According to r2SCAN, a hole trapped by its own lattice distortion in SnCa2O4 (Imma, #74) has a self-trapping energy of 0.35 eV, a trap level above the valence band edge of 1.31 eV, a strain energy of the distorted lattice of 0.96 eV and a hopping energy barrier E_hop of 0.13 eV.

According to r2SCAN, VGaNa2K2N4 (P2/c, #13) has a formation energy of -0.49 eV per atom.

According to r2SCAN+rVV10 with HSE06 band edges, P4mm BaTiO3(100) on P42/mnm MgF2(100) has a valence band offset E_v(BaTiO3) − E_v(MgF2) of 3.35 eV and a conduction band offset E_c(BaTiO3) − E_c(MgF2) of -3.00 eV.

At the r2SCAN+rVV10 level, HfInPSe6 (P2_1/m, #11) (non-spin-polarized) shows a theoretical smallest valence-to-conduction band separation at the same k-point of 0.43 eV.

According to r2SCAN, PtRhNi2 (I-4m2, #119) has a real dielectric function ε_1(633 nm) of -20 and an ε″(633 nm) of 31.

According to SevenNet-l3i5 (machine-learned potential), IrCsSe2 (P-3m1, #164) (lattice fixed to that of CsIrS2) has a lowest Γ-point phonon frequency excluding acoustic modes (imaginary reported as negative) of 63.84 cm-1.

According to r2SCAN, NbInSr2O6 (Fm-3m, #225) has a density-of-states mass of conduction electrons of 12 m_e, a conduction band effective density of states N_c at 300 K of 1e+21 per cm³, an energy offset of the second conduction band from the first of 0.00 eV, a hole effective mass of 2.0 m_e, a density-of-states mass m_d* for holes of 5.9 m_e and an effective valence band density of states (300 K) of 3.6e+20 per cm³.

At the r2SCAN+rVV10 level, SnGa4Sb2Te (I-4, #82) shows a magnetic moment of 0.00 μB/atom.

At the CHGNet 0.3.0 (machine-learned potential) level, KLiCu2Br4 (I222) (-1% uniaxial strain along [010]) (remark: without LO-TO splitting) shows a top zone-centre optical mode of 290 cm-1.

At the r2SCAN level, Ru3Ti2Hf (P4/mmm, #123) shows an elastic shear modulus of 111 GPa, a Young's modulus (Y) of 285 GPa, a lateral contraction ratio ν of 0.29, a calculated density of 10.5 g/cc, a bulk modulus under hydrostatic loading of 221 GPa and an A^U of 0.42.

According to r2SCAN+U, calcite-type VBO3 (T = 600 K) has a lattice thermal conductivity of 14 W/m-K, an isotopically pure lattice thermal conductivity of 15 W/m-K, a lattice contribution to the thermal conductivity with 100 nm grains of 11 W/m-K, a lattice heat diffusivity of 3.7 mm²/s, a volumetric heat capacity at constant volume of 3.87 MJ/(m³ K) and an anharmonic phonon linewidth as a percentage of phonon frequency (weighted by heat capacity) of 1.4.

At the PBEsol level, NbTiO4 (Cmmm, #65) shows an elastic shear modulus of 98 GPa and a Young's modulus (Y) of 258 GPa.

According to r2SCAN+rVV10, Bi6ZrY5 (C2/m, #12) has an average interband ε₂ between 800 and 2500 nm of 9.3.

According to r2SCAN, L21 AlMnRh2 has an abs. cross section per particle volume (small sphere in water, 400–700 nm) of 15 μm²/μm³ and an abs. cross section per particle volume (small sphere in water, 700–1350 nm) of 5.4 μm²/μm³.

According to r2SCAN+rVV10 shifted to the HSE06 gap, wurtz-stannite AgCd2GaSe4 (Pmn21) has a theoretical optical absorption onset relative to E_g of 0.10 eV, a threshold energy for direct absorption of 10 per micrometer of 3.06 eV, a linear absorption coefficient (direct transitions, 589 nm) of 5.1 per μm and a theoretical maximum power conversion efficiency of a 0.5 μm thick solar cell from direct absorption of 28.4 %.

At the LDA level, MgSiO3 (R3c, #161) shows a cell volume per atom of 8.2 Å³/atom. Experiment gives MgSiO3 (Pbca) a volume of 10.41 Å³/atom (diffraction).

According to r2SCAN, TlPd5Se (P4/mmm, #123) has an elastic shear modulus of 35.2 GPa, a Young's modulus (Y) of 97.5 GPa, a lateral contraction ratio ν of 0.38, a calculated density of 11.5 g/cc, a bulk modulus under hydrostatic loading of 140 GPa and an A^U of 0.63.

At the r2SCAN+rVV10 level, GaK3S3 (P2_1/c, #14) shows a cell volume per atom of 27.1 Å³/atom.

According to r2SCAN, SnCdNaCsS4 (I-4, #82) has a lowest Γ-point phonon frequency excluding acoustic modes (imaginary reported as negative) of 53.16 cm-1.

According to r2SCAN + spin-orbit coupling, In2Ba3O5Te (P4/mmm, #123) (remark: The undoped crystal's own electrons and holes change the coefficient by 10 μV/K or more up to 10¹⁹ per cm³ at 300 K, up to 10²⁰ at 600 K and up to 10²⁰ at 900 K, and the second set's often at heavier doping and lower temperature too. Those values, of which some even have their sign reversed, hang on the gap, and on giving electrons and holes the same relaxation time. r2SCAN usually makes a gap too narrow. HSE06 gives these bands a gap of 0.42 eV) has a thermoelectric power of the undoped crystal at 300 K with density-of-states scattering of -118 μV/K, a thermoelectric power of the undoped crystal at 600 K with density-of-states scattering of -110 μV/K and a thermoelectric power of the undoped crystal at 900 K with density-of-states scattering of -105 μV/K.

At the r2SCAN+U level, MnZnRb2F6 (Fm-3m, #225) shows an EFG asymmetry parameter η at the Mn site of 0.00, a Mn NQCC (absolute value) of 0.062 MHz, a frequency of the uppermost Mn NQR line of 0.019 MHz, a V_zz(F) of 8.23 ×10²¹ V/m² and an EFG asymmetry parameter η at the F site of 0.00.

According to r2SCAN, Cu3Sc2Ca (P4/mmm, #123) has an average QTAIM charge of Ca of 1.27 e, an average QTAIM charge of Sc of 1.48 e and an average QTAIM charge of Cu of -1.41 e.

According to HSE06, SnPb2STe2 (P-3m1, #164) has a theoretical lowest direct band-gap energy E_dir of 0.706 eV.

According to r2SCAN+rVV10, ordered Sn0.4Ge0.6 (Imm2, #44) has a theoretical bandgap energy of 0.00 eV.